Simulation summary

When O6 Ti1 V1 Y2 (0 0 1) (space group P2_1/c, #14) (half a layer of Y2O2 termination above 2 O, TiV, 2 O, Y2O2 and 2 O) is calculated with r2SCAN+U, the moment within spheres of topmost atoms (V) is 1.87 μB.

When Cu2 Rh5 (space group Immm, #71) is calculated with r2SCAN, the density of states within about 0.2 eV of the Fermi level is 1.267 states/eV per atom.

When BiO(IO3) (space group Pca21) is calculated with vdW-DF2, the volume is 16.4 Å³/atom. Experiment gives BiO(IO3) (Pca21) a volume of 14.96 Å³/atom (296 K, diffraction).

We ran BLYP on Mo3 Nb3 Pt2 (space group R32, #155) (remark: doubtful: it includes the strain energy of another functional's geometry) and found that its formation energy is -0.25 eV/atom.

When the MgSe–In0.4375Al0.0625Ga0.5As heterointerface, (110) orientation, at the in-plane lattice constant of GaAs0.4375Sb0.5625 is calculated with HSE06 with spin–orbit coupling (remark: this method failed a lab check: barrier for electrons), the electron barrier from the first layer into the second is -0.981 eV.

When Ga6 Sc1 Zn1 (space group Cmmm, #65) is calculated with r2SCAN, the quadrupole coupling size (Zn) is 18.7 MHz and the highest NQR line (Zn) is 5.60 MHz.

We ran r2SCAN on Cu4 In1 La2 Sn3 (space group P-4m2, #115) and found that its resistivity times mean free path along worst axis is 28.9 ×10⁻¹⁶ Ω m².

We ran r2SCAN on Ga1 Sn2 Y3 (space group Pnma, #62) and found that its magnetisation is 0.026 T and its spin polarisation at Fermi level is 9 %.

When the tetragonal ZrGeO4 (001)/orthorhombic Si2CN4 (100) interface is calculated with r2SCAN+rVV10 with HSE06 band edges, the valence offset (film less substrate) is -1.74 eV and the conduction offset (film less substrate) is -1.69 eV.

When Co1 Mn1 Pt2 (space group P4/mmm, #123) is calculated with r2SCAN, the shear modulus is 89.9 GPa, the Young's modulus is 233 GPa, the Poisson ratio is 0.30, the density is 14.9 g/cm³, the hydrostatic bulk modulus is 191 GPa and the universal anisotropy index is 0.74.

We ran r2SCAN on I1 Na1 O6 Pb2 (1 0 0) (space group P2_1/c, #14) (half a layer of Na termination above O, from the bulk band edges) and found that its surface ionization energy is 5.08 eV.

We ran r2SCAN on Hf2 Mg1 Zn3 (space group P4/mmm, #123) and found that its states at Fermi level with spin-orbit coupling is 0.65 per eV per atom and its cohesive energy with spin-orbit coupling is 3.20 eV/atom.

We ran r2SCAN on Ba1 Ni2 Rh1 (space group Pmmn, #59) and found that its colour CIELAB (L*) is 79, its colour CIELAB (a*) is 1, its colour CIELAB (b*) is 3 and its colour CIELAB (C*) is 3.

When Cr1 P1 S1 (space group P2_13, #198) is calculated with r2SCAN, the volume is 16.4 Å³/atom.

We ran vdW-DF2 on Ir1 Nb6 Pt1 (space group Pm-3, #200) (remark: doubtful: it includes the strain energy of another functional's geometry) and found that its energy of mixing from Nb3Pt and Nb3Ir in the Pm-3n structure is -0.148 meV/atom.

When zinc telluride (space group Cmcm, #63) is calculated with r2SCAN+rVV10, the states at the Fermi level per eV per atom of its element (Zn 3d) is 0.012, the states at the Fermi level per eV per atom of its element (Te 5s) is 0.004 and the states at the Fermi level per eV per atom of its element (Te 5p) is 0.40.

We ran HSE06 on Ga1 Rh1 Ti1 W1 (space group Imm2, #44) and found that its volume is 14.7 Å³/atom.

We ran r2SCAN on SnTa3(PO4)6 (space group R3) and found that its magnetisation is 0.024 T.

We ran r2SCAN+rVV10 on Fr2 H5 Rb3 (space group C2/m, #12) and found that its mean Bader basin volume (Fr) is 47.9 Å³, its mean Bader basin volume (Rb) is 31.5 Å³ and its mean Bader basin volume (H) is 20.2 Å³.

When monoclinic TaSb2 (001)/monoclinic PbTi3O7 (100) is calculated with r2SCAN+rVV10, the shortest distance across is 1.93 Å and the interface dipole is 0.90 eV.

When Ga1 Nb1 S2 (space group P-6m2, #187) is calculated with r2SCAN, the formation energy is -0.91 eV/atom.

When Nd4MgRu (space group F-43m) is calculated with r2SCAN, the unscreened plasma energy of free electrons is 1.29 eV, the lowest plasmon is 11.42 eV, the plasmonic quality −ε1/ε2 at 633 nm is 0.09, the sunlight absorbed by an opaque piece is 38 %, the daylight through a 10 nm film is 19 % and the mean interband ε2 from 800 to 2500 nm is 51.

We ran r2SCAN on Au2 Ba1 Ce1 Sn2 (space group P-3m1, #164) and found that its sizes of spin moments (with spin-orbit coupling, Ce) is 0.94 μB.

When Be1 Ga2 La2 O7 (2 0 1) (space group P-42_1m, #113) is calculated with r2SCAN, the surface ionization energy is 5.95 eV.